{"compound": "cubic Laves phase LaAl₂", "method": "r²SCAN", "electron-phonon coupling parameter": 0.663, "electron MFP at 300 K [nm]": 4.344}
{"compound": "rock salt SnAs", "system": "at p = 4.5 GPa", "method": "PBEsol", "remark": "doubtful", "electron-phonon coupling parameter": 0.380, "experiment": "SnAs (NaCl-type (rock salt), Fm-3m) at ambient pressure: electron–phonon coupling constant = 0.7 (by McMillan's formula, heat capacity with McMillan formula)"}
{"compound": "Na", "space_group": "Im3̄m", "system": "at p = 8 GPa", "method": "PBEsol", "electron-phonon coupling parameter": 0.077, "electron MFP at 300 K [nm]": 81.28, "experiment": "Na (Im-3m) at ambient pressure: electron–phonon coupling constant = 0.16 (recommended thermodynamic lambda)"}
{"compound": "B2 TiRu", "method": "PBEsol", "electron-phonon coupling parameter": 0.140, "electron MFP at 300 K [nm]": 34.08}
{"compound": "B2 MgAg", "space_group": "Pm3̄m", "method": "r²SCAN", "electron-phonon coupling parameter": 0.233, "electron MFP at 300 K [nm]": 26.03}
{"compound": "fluorite-type AuAl₂", "method": "r²SCAN", "electron-phonon coupling parameter": 0.348, "electron MFP at 300 K [nm]": 18.61}
{"compound": "rock-salt HfN", "space_group": "Fm-3m", "method": "PBEsol", "remark": "doubtful", "electron-phonon coupling parameter": 0.727}
{"compound": "rock salt TaC", "method": "PBEsol", "electron-phonon coupling parameter": 0.760, "electron MFP at 300 K [nm]": 4.754, "experiment": "electron–phonon coupling constant = 0.62"}